First-principles data

Crystal, Space group, experiment, Theory, Result
Sc5Re2C7, Cmmm, -, r2SCAN, "plasma energy 2.99 eV; √⟨v_F²⟩ 4.87 ×10⁵ m/s; ρ0 × λ 28.1 ×10⁻¹⁶ Ω m²; ħω_p,min 1.20 eV; largest principal value of ωp 3.94 eV; best-axis ρλ 16.7 ×10⁻¹⁶ Ω m²"
orthorhombic Ti4AgN2, Cmcm, -, r2SCAN, N_3d(EF) of Ti in states/(eV·Ti atom) 0.66; N_4d(EF) of Ag in states/(eV·Ag atom) 0.094; N_2p(EF) of N in states/(eV·N atom) 0.054
Ba3V2O8, R-3m, "band gap = 3.8 eV (powder, diffuse reflectance)", DD-r2SCANH with spin-orbit coupling, calculated electronic band gap 6.7 eV
VIrB3, Cmcm, -, r2SCAN, B–B nearest-neighbor distance 1.72 Å; nearest-neighbour bond length d(Ir–B) 2.15 Å; nearest-neighbour bond length d(V–B) 2.32 Å